| Compound | Symmetry | Theory | Mean atomic volume [Å³/atom] | observed |
|---|---|---|---|---|
| γ-vanadium dihydride | Fm-3m, #225 | r²SCAN | 6.1 | volume 6.49 Å³/atom (diffraction) |